Calculated properties

Ba$_3$Y$_2$O$_6$ [No. 139], Y$_{\mathrm{Ba}}$ center, 2a position (0, 0, 0), optimal growth conditions for forming this defect | r²SCAN with HSE06 band edges (remark: further charges may be stable) | formation energy (E$_F$ = E$_g$/2) -1.00 eV
C4H4Li2O6 [P21/c] | r²SCAN+rVV10 | bulk modulus B$_0$ 36 GPa
defect chalcopyrite HgIn$_2$Te$_4$ | r²SCAN+rVV10 | V/N 35.3 Å3/atom [measured: volume 33.81 Å³/atom (diffraction)]
VWPd$_2$ [No. 65] | SevenNet-0 (machine-learned potential) | formation energy -0.11 eV per atom
CeNbN3 [P21/m] | r2SCAN | hull distance 30 meV/atom | cohesive energy of the solid 6.40 eV per atom | density ρ 5.86 g/cc
Hf2Ir5Ga [Pbam] | r2SCAN | d$_{NN}$(Ir–Ga) 2.63 angstrom | d$_{NN}$(Hf–Ir) 2.73 angstrom | NN Ir–Ir separation 2.74 angstrom
pyroxmangite (MnSiO3) [P-1] | r²SCAN+U | modulus of elasticity in shear 47.2 GPa | modulus of elasticity 122 GPa | Poisson's coefficient ν 0.29 | density ρ 3.75 g/cc | bulk modulus (K) 96.7 GPa | universal elastic anisotropy index 0.47 [measured: MnSiO3 (clinopyroxene P21/c): bulk modulus 102 GPa; MnSiO3 (rhodonite, P-1): density 3.6 g/cm³]
Y2MnNi4As3 [P-4m2] | PBEsol | net spin moment 0.35 Bohr magnetons per atom
Pt$_2$PdAl [No. 69], Ge$_{\mathrm{Al}}$ center, substituted fraction x = 1/8 | PBEsol | energy of substitution 1.11 eV
amorphous Ge30Se61Te9 | r²SCAN+rVV10 (remark: a learned potential made the glass; its conductivities tend to be high) | glass-limit thermal conductivity at 300 K from Cahill's formula 0.25 W/mK | Cahill-Pohl lower limit to the thermal conductivity at high T 0.25 W/mK | longitudinal speed of sound 2.18 km/s | shear wave velocity 1.18 km/s
La$_2$Ni$_4$SnSb$_3$ [No. 115] | r2SCAN | reflection dip wavelength λ$_{dip}$ 440 nm | reflectivity at the dip 39 %
YSb/diamond(100) Schottky junction | r²SCAN with HSE06 band edges (remark: this method failed its lab check) | n-SBH 4.53 eV | p-SBH 0.77 eV
Ta (tantalum) [No. 113] | r2SCAN | vibrational contribution to the free energy at 50 K 23 meV/atom | vibrational contribution to the free energy at 100 K 18 meV/atom | vibrational contribution to the free energy at 200 K -5 meV/atom | vibrational contribution to the free energy at 298 K -41 meV/atom | vibrational contribution to the free energy at 600 K -192 meV/atom | vibrational contribution to the free energy at 1000 K -453 meV/atom
FeNiMnAl [No. 139], configurationally random alloy | r2SCAN | ⟨d$_{NN}$(Fe–Fe)⟩ 2.80 angstrom | avg. NN spacing (Fe–Ni) 2.99 angstrom | avg. NN spacing (Fe–Mn) 2.55 angstrom | avg. NN spacing (Fe–Al) 2.55 angstrom | ⟨d$_{NN}$(Ni–Ni)⟩ 2.89 angstrom | avg. NN spacing (Ni–Mn) 2.50 angstrom
monoclinic gallium(III) sulfide [No. 9] | r2SCAN | κ$_L$ along a at 300 K (BTE, r2SCAN) 7.93 W/mK | lattice contribution to the thermal conductivity along b at 300 K (Boltzmann transport, r2SCAN meta-GGA) 6.29 W/mK | r2SCAN BTE lattice thermal conductivity along c at 300 K 10.66 W/mK | thermal-conductivity-weighted median phonon mean free path at 300 K from r2SCAN BTE calculations 100.2 nm | isotopically pure average lattice thermal conductivity at 300 K (r2SCAN, BTE) 7.99 W/mK | proportion of heat-carrying phonon scattering due to four-phonon interactions in an r2SCAN BTE calculation at 300 K 11.3 %
Gd$_2$O$_2$(CO$_3$) (gadolinium oxycarbonate) [No. 63] | r2SCAN | effective mass of electrons 3.10 m_e
MnFe2 [Fmmm], (001) surface, 11.9 Å film | PBEsol | net spin moment 1.71 Bohr magnetons per atom
TaNb3CN3 [P3m1] | HSE06 | density of electronic states g(E) within roughly 0.2 eV on either side of the Fermi level 0.236 states/eV per atom
Sr$_3$WO$_6$ (tristrontium tungstate) [No. 148], C$_{\mathrm{O}}$ center, site (0.03, 0.18, 0.41), multiplicity 18, Wyckoff letter f | HSE06 (remark: further charges may be stable) | (+1/-2) charge transition level above the VBM 3.31 eV | (+1/-2) charge transition level below the CBM 1.43 eV
Ta$_5$Nb$_6$Mo [No. 65] | r2SCAN | absorption cross section per particle volume (C$_{abs}$/V) for a small sphere immersed in water, 400 to 700 nm 14 μm²/μm³ | absorption cross section per particle volume (C$_{abs}$/V) for a small sphere immersed in water, 700 to 1350 nm 4.9 μm²/μm³
LaPdSb$_2$ [No. 129] | r²SCAN+rVV10 | DOS at the Fermi level 0.68 per eV per atom
MgAgZnAl2 [I4mm] | r2SCAN | real relative permittivity (n² − k²) at 633 nm -1.5 | imaginary part of the dielectric constant at a wavelength of 633 nm 30
stephanite (Ag$_5$SbS$_4$) | r2SCAN | mean Ag Bader volume 19.5 Å³ | mean Sb Bader volume 24.4 Å³ | mean S Bader volume 22.6 Å³
W$_4$MoO$_{12}$ [No. 1] | r²SCAN+U | size of the spin moment per tungsten atom with spin-orbit interaction included 0.37 Bohr magnetons | size of the spin moment per molybdenum atom with spin-orbit interaction included 1.33 Bohr magnetons